Computed values

In experiments on ErPdSb (F-43m), the band gap is 0.28 eV (polycrystal, Arrhenius slope of high-temperature resistivity). When MgAgAs-type ErPdSb is calculated with HSE (remark: 4f levels left out), the computed direct band gap is 1.28 eV, the computed fundamental gap including spin–orbit effects is 0.36 eV and the computed min. direct gap (incl. SOC) is 1.20 eV.
We ran r2SCAN+U on BaInCr$_{2}$O$_{8}$ (P$\bar{3}$) and found that its mean Bader effective charge Q$_{B}$ of Ba is 1.69 e, its mean Bader effective charge Q$_{B}$ of In is 2.08 e, its mean Bader effective charge Q$_{B}$ of Cr is 2.15 e and its mean Bader effective charge Q$_{B}$ of O is -1.01 e.
When the (40$\bar{3}$) Nd$_{2}$AuP$_{2}$O surface (C2/m) (top layer P, then O) is calculated with r²SCAN, the surface energy is 0.77 J/m^2.
When ZrNi (Pmma) is calculated with r²SCAN, the mean Bader effective charge Q$_{B}$ of Zr is 1.36 e and the mean Bader effective charge Q$_{B}$ of Ni is -1.36 e.